The first electron affinity of rhenium is 0.060 eV.

For vanadium, the first electron affinity is 0.53 eV.